Simulation summary

| compound | symmetry | system | measured | theory | result |
|---|---|---|---|---|---|
| Na3Tl3FeO8 | C2/m | - | - | r2SCAN shifted to the HSE06 gap | computed absorption threshold measured from the band-gap energy 0.85 eV; direct absorption onset at α = 10 μm⁻¹ 3.49 eV; α_dir(589 nm) 0.00 per μm; photovoltaic efficiency limit of a 0.5 μm film from direct optical transitions 4.9 % |
| BaSi₂O₂N₂ | Cmc2₁, No. 36 | - | - | r2SCAN | low-frequency dielectric constant 19.2 |
| CoRuIr | Imm2, No. 44 | - | - | r2SCAN | ⟨q_Bader⟩(Co) 0.32 e; ⟨q_Bader⟩(Ru) 0.11 e; ⟨q_Bader⟩(Ir) -0.43 e |
| rosiaite-type SrSb₂O₆ | - | - | - | r2SCAN | G-modulus 50.2 GPa; modulus of elasticity 129 GPa; Poisson ratio (ν) 0.29; theoretical density 5.42 g/cm^3; hydrostatic bulk modulus 90.4 GPa; universal anisotropy factor A_U 1.1 |
| TaRuCoZn | F4̄3m, No. 216 | - | - | PET-OMat-S (machine-learned potential) | softest optical mode frequency at q = 0 (negative if unstable) 164.2 1/cm |
| Ga3PAsSb | P3m1 | - | - | PET-MAD-S 1.6 (machine-learned potential) | softest optical mode frequency at q = 0 (negative if unstable) 37.13 1/cm |
| Sb₈S₃ | R3̄m, No. 166 | - | - | vdW-DF3-opt2 | theoretical density 5.83 g/cm^3; electronic density of states at the Fermi level N(E_F) 0.06 per eV per atom |
| P42/nmc ZrO2(101) on P63/m Ba4Ta2O9(0001) | - | - | - | r2SCAN+rVV10 | separation work 0.34 J/m^2; shortest distance across the interface 2.96 Å; interface dipole 0.11 eV |
| RuO₄ | C2/c, No. 15 | - | density = 3.29 g/cm³ (monoclinic, 298 K) | HSE06+D3 | unit-cell parameter a 9.405 Å; b 4.512 Å; lattice parameter c 8.625 Å; theoretical density 3.349 g/cm^3; average distance from each atom to its closest neighbor 1.670 Å; interaxial angle β in the conventional cell 116.6 deg |
| Rb2UO4 | I4/mmm | - | - | r2SCAN | electric field gradient (EFG) V_zz at rubidium nuclei -1.73 ×10²¹ V/m²; EFG asymmetry parameter η at the Rb site 0.00; magnitude of C_Q(Rb) 5.58 MHz; max. NQR freq. (Rb) 2.79 MHz; electric field gradient (EFG) V_zz at uranium nuclei 37.5 ×10²¹ V/m²; EFG asymmetry parameter η at the U site 0.00 |
| La₂TiS₅ | Pnma, No. 62 | at T = 600 K | - | r2SCAN | frequency ω at which the normalized cumulative κ_L reaches 50% 51 1/cm; frequency ω at which the normalized cumulative κ_L reaches 90% 131 1/cm |
| Ba₂Eu₃Cu₂Mn₂O₁₂ | I4/mmm, No. 139 | - | volume = 12.66 Å³/atom (diffraction) | r2SCAN+U | average volume per atom 12.7 Å3/atom |
| Ba₂RhNbO₆ | Fm3̄m, No. 225 | at T = 300 K | - | r2SCAN | lattice thermal conductivity 10 W/mK; isotope-pure lattice thermal conductivity (LTC) 10 W/mK; polycrystalline lattice thermal conductivity (100 nm grain size) 6.6 W/mK; phononic thermal diffusivity 4.1 mm²/s; volumetric specific heat at constant volume 2.50 MJ/(m³ K); heat-capacity-weighted anharmonic phonon linewidth as a percentage of frequency 1.5 |
| TiTaCo₃Ir | R3m, No. 160 | - | - | r2SCAN | density of states within about 0.2 eV of the Fermi energy 0.913 states/eV per atom; spin polarization P close to the Fermi level -23.28 %; highest spin magnetic moment among all atomic sites 1.611 μB |
| Sc5BTe4 | I4/m | - | - | r2SCAN | Sc 3d orbital occupancy per atom 1.8; barycentre of the filled part of the Sc 3d band referenced to the Fermi energy -2.51 eV; B 2p orbital occupancy per atom 2.8; barycentre of the filled part of the B 2p band referenced to the Fermi energy -1.57 eV; Te 5s orbital occupancy per atom 1.7; barycentre of the filled part of the Te 5s band referenced to the Fermi energy -12.36 eV |
| In₄As₃P | Pmm2, No. 25 | (100) slab, In₂As₂-terminated, with In₂AsP beneath, from the bulk band edges | - | HSE06 | CBM depth below vacuum 4.64 eV |